First-principles data

In the lab, K4UO2(PO4)2 (P42/nmc) shows a volume of 17.03 Å³/atom (diffraction). DFT (r2SCAN) predicts that K4UO2(PO4)2 (P4_2/nmc) has a cell volume per atom of 17 A^3/atom.